- C₇H₅BrN₂S (space group P1̄): r2SCAN+rVV10 ΔHf 0.09 eV/atom
- parawollastonite (calcium metasilicate), carbon substituting for oxygen, 4e (0.27, 0.12, 0.39): HSE06 trap level Et − Ev (4+/3+) 1.30 eV, trap depth Ec − Et (4+/3+) 5.41 eV, trap level Et − Ev (+/0) 2.85 eV, trap depth Ec − Et (+/0) 3.86 eV, trap level Et − Ev (0/-) 3.89 eV, trap depth Ec − Et (0/-) 2.81 eV
- C₁₈H₂₄CuN₆O₁₀ (space group P1̄): r2SCAN+rVV10 ΔHf -0.42 eV/atom
- Ba₃In₂WO₉ (space group P3̄m1), p-type conduction: r2SCAN with spin–orbit coupling Seebeck coefficient α for a doping density of 1e+18/cm³ at 300 K 707 μV K⁻¹, Seebeck coefficient α for a doping density of 1e+19/cm³ at 300 K 509 μV K⁻¹, Seebeck coefficient α for a doping density of 1e+20/cm³ at 300 K 320 μV K⁻¹, Seebeck coefficient α for a doping density of 1e+21/cm³ at 300 K 160 μV K⁻¹
- Y2Ni2In3 (space group C2/m): r2SCAN shear modulus μ 36.0 GPa, tensile modulus 95.1 GPa, Poisson's coefficient ν 0.32, mass density 7.38 g cm⁻³, modulus of hydrostatic compression 88.0 GPa, elastic anisotropy index Aᵁ 0.80
- KGe₂N₃ (space group Cmc2₁): r2SCAN with spin–orbit coupling VB spin splitting 0.00 meV, CB spin splitting 0.00 meV
- BaGa (space group R-3m): BEEF-vdW (remark: without LO-TO splitting) maximum zone-center phonon frequency (no LO-TO splitting) 188 cm^-1
- beta-tin (space group I4₁/amd): r2SCAN (remark: without LO-TO splitting) maximum zone-center phonon frequency (no LO-TO splitting) 126 cm^-1 [lab value: highest zone-centre phonon 125.1 cm⁻¹ (beta-Sn, body-centred tetragonal, 300 K, Raman scattering)]